At the r²SCAN+rVV10 level, Hf1 Se3 Ta1 Te1 (P3m1) shows a volume of 24.9 Å^3/atom. At the HSE06 + spin-orbit coupling level, electrons in phenacite-type germanium nitride shows a maximum S²σ/τ at 300 K of 2.1 ×10¹⁰ W/(m K² s), a maximum S²σ/τ at 600 K of 5.9 ×10¹⁰ W/(m K² s) and a maximum S²σ/τ at 900 K of 11 ×10¹⁰ W/(m K² s). At the r²SCAN+rVV10 level, K1 Pr1 S4 Si1 (P21) shows an elastic shear modulus of 15.7 GPa, a Young modulus of 39.3 GPa, a Poisson's ratio (μ) of 0.25, a density ρ of 3.17 g/cm^3, a K of 25.9 GPa and a universal elastic anisotropy index of 0.68. When K1 Pr1 S4 Si1 (monoclinic) is measured, the density is 3.161 g/cm³ (single crystal, X-ray density). At the PET-OMat-S (machine-learned potential) level, Ni3 Pb1 Sn2 (R32) shows a lowest zone-centre optic mode frequency (negative when imaginary) of 69.25 cm-1. At the DFT-HSE06 level, N3 P1 Zn2 (Cmc21) shows a theoretical energy band gap of 4.17 eV. Experiment gives N3 P1 Zn2 (Cmc21) a band gap of 4.2 eV (powder, N K-edge X-ray emission and absorption spectroscopy). At the DFT-HSE06 level, Bi3 F9 O6 Y4 (Pc) (temperature: 300) shows a relative weight of the four-phonon channel in the scattering of phonons that carry heat, from HSE06-based Boltzmann transport at 300 K of 10.9 % and a phonon MFP at 50% of cumulative κL at 300 K from the HSE06 Boltzmann transport equation of 8.5 nm. At the DFT-r2SCAN level, Mn5 S8 (C2/m) shows a stiffness matrix element C11 of 56.8 GPa, a stiffness matrix element C12 of 22.9 GPa, a stiffness matrix element C13 of 10.1 GPa, a stiffness matrix element C22 of 124 GPa, a stiffness matrix element C23 of 39.3 GPa and a stiffness matrix element C33 of 92.5 GPa. According to DFT-r2SCAN, TbCu2Si2 (I4/mmm) has a plasma frequency of 5.13 eV, an rms electron group velocity at EF of 8.21 ×10⁵ m/s, an interconnect figure of merit ρλ of 15.8 ×10⁻¹⁶ Ω m², a smallest intraband plasma frequency of 5.12 eV, a maximum plasma energy ħω_p of 5.14 eV and a ρλ product along the best axis of 14.0 ×10⁻¹⁶ Ω m².